DFT results

| Formula | Space group | Case | Theory | Remark | Result | lab value |
|---|---|---|---|---|---|---|
| Cd2Ag3 | Immm | -4.5% strain applied along the [001] axis | r2SCAN | without LO-TO splitting | top zone-centre optical mode 148 1/cm | - |
| MoSe2 on MoSi2N4 | - | - | r²SCAN+rVV10 with HSE06 band edges | - | conduction band offset (top layer relative to the bottom layer) -0.206 eV | - |
| Hf3SiN | Cmcm | - | r2SCAN | - | mean atomic volume 16 Å³/atom | - |
| SrNb(PO4)2 | C2/m | - | r2SCAN | - | Neel temperature 5.1 K; T_ord (mean field) 39 K; asymptotic Curie temperature -37 K; spin-wave bandwidth 21 meV; fastest spin-wave speed 16 km s⁻¹ | - |
| CePmCl5 | P21/m | - | r²SCAN+U | - | mean atomic volume 27 Å³/atom | - |
| cubic Y2O3 | Ia-3 | N on O's site next to N on O's site | HSE06 | N_O–N_O(+4) may not be converged; the host may rearrange around N_O–N_O(+4) | Eb for (N(O)-N(O))^4+ formed from N(O)^2+ + N(O)^2+ (positive means attraction) 2.92 eV | - |
| Li2PaMoO6 | P-1 | - | r2SCAN | - | abs(CQ) for Mo 2.23 MHz; max. NQR freq. (Mo) 0.644 MHz | - |
| YRu2Zn20 | Fd-3m | - | r2SCAN | - | mean atomic volume 15 Å³/atom | - |
| Ni4Be2Zn | I4mm | - | r2SCAN | - | bulk modulus 193 GPa | - |
| CaFe2O4 | Cmcm | - | HSE06 | - | calculated bandgap energy 3.0 eV | CaFe2O4 (Pnma): band gap = 1.92 eV (powder, diffuse reflectance) |
| Zr2HfS2Se4 | P3m1 | lattice parameters set to Zr2TiS2Se4 values | HSE06 | - | calculated bandgap energy 0.7 eV | - |
| K2Co(OH)6 | R-3 | - | r²SCAN+U | - | ΔHf -1.3 eV per atom | - |
| ScFeGe | P-62m | - | r2SCAN | - | density ρ 5.88 g/cc; ΔE vs. competing phases 21 meV per atom; E_coh per atom 4.76 eV per atom; DOS(EF) 0.25 per eV per atom | - |
| HoPtSn | P-62m | - | r2SCAN | - | highest phonon frequency ω_max 187 1/cm; first moment of the normalized phonon density of states 110 1/cm; first-moment Debye temperature 211 K; widest gap in the phonon density of states 0 1/cm; E_ZPE 20.5 meV per atom; isochoric specific heat capacity (298 K) 0.152 kJ/(kg K) | - |
| In3SbS2 | Immm | - | r2SCAN | - | density ρ 5.99 g/cc; ΔE vs. competing phases 127 meV per atom; E_coh per atom 3.03 eV per atom; DOS(EF) 0.24 per eV per atom | - |
| Sc5AgGa4 | P4/mmm | - | r2SCAN | metallic, and in good metals electrons carry most of the heat | ratio of bulk to shear moduli (K/G) 2.27; longitudinal sound velocity 5.02 km s⁻¹; shear-wave speed cs 2.64 km s⁻¹; average sound speed v_avg 2.95 km s⁻¹; Debye temperature 330 K; κ_min 0.81 W/(m K) | - |
| Ca2MgS3 | P-3m1 | - | vdW-DF3-opt2 | - | ΘD (elastic) 481.4 K | - |
| SrCaAu2Zn | Imm2 | - | r²SCAN-L | - | near-Fermi-level density of states (DOS, window half-width ≈ 0.2 eV) 0.448 states/eV per atom | - |
| BaNb10SiO19 | P63 | - | r2SCAN | - | ratio of bulk to shear moduli (K/G) 1.71; longitudinal sound velocity 7.25 km s⁻¹; shear-wave speed cs 4.16 km s⁻¹; average sound speed v_avg 4.62 km s⁻¹; Debye temperature 597 K; κ_min 1.6 W/(m K) | - |
| a-(Ta2O5)0.305(La2O3)0.258(HfO2)0.438 | - | - | r²SCAN+rVV10 | a learned potential made the glass | density ρ 7.62 g/cc | - |
| Nb8Ni3Ru | C2/m | - | r2SCAN | - | shortest Ni–neighbor distance in the first coordination shell 2.612 angstrom; longest Ni–neighbour distance in the first coordination sphere 2.835 angstrom | - |
| TiCrSi2 | P4/mmm | - | r2SCAN | - | mean atomic volume 13 Å³/atom | - |
| ThRhP | F-43m | - | r2SCAN | - | calculated direct band gap 1.270 eV | - |
| Cu2InAlS4 | I-4 | - | r2SCAN | - | mean atomic volume 20 Å³/atom | - |
| BaAg5Se4 | Immm | - | r²SCAN+rVV10 | - | ε″ (interband, 0.5 eV) 15; ε″ (interband, 0.75 eV) 5.7; ε″ (interband, 1 eV) 3.6; ε″ (interband, 1.25 eV) 3.0; ε″ (interband, 1.5 eV) 2.7; ε″ (interband, 2 eV) 2.3 | - |
| ZnSnS3 | R-3 | - | PBE0 | - | calculated bandgap energy 2.9 eV | - |
| FeVO4 | I-4 | - | HSE06 | - | calculated smallest valence-to-conduction band separation at the same k-point 3.91 eV | FeVO4 (P-1): optical gap = 2.1 eV |
| post-perovskite CaPtO3 | - | - | r2SCAN | - | electron occupation of the 5d subshell per platinum atom 7.6; platinum 5d band centre (filled states only, valence band top at zero) -4.01 eV; electron occupation of the 2p subshell per oxygen atom 5.0; oxygen 2p band centre (filled states only, valence band top at zero) -3.62 eV | - |
| CsAu2RhCl6 | R-3 | - | r2SCAN | - | calculated direct band gap 1.576 eV | - |
| Cs2CaBrClI2 | Immm | - | r2SCAN | - | effective mass of electrons 0.48 m_e | - |
| La6Bi2AsTe3 | C2/m | - | r²SCAN+rVV10 | - | main component Vzz of the EFG tensor at Bi 3.64 ×10²¹ V/m²; Bi quadrupolar asymmetry parameter ηQ 0.14; abs(CQ) for Bi 37.1 MHz; max. NQR freq. (Bi) 6.18 MHz; main component Vzz of the EFG tensor at As -1.34 ×10²¹ V/m²; As quadrupolar asymmetry parameter ηQ 0.62 | - |
| ordered AlSb0.125As0.875 | F-43m | Cr(Al) defect, 16e Wyckoff site, (x, y, z) = (0.13, 0.13, 0.13) | HSE06 | - | PL FWHM (300 K, hole capture, initial charge -1) 0.22 eV | - |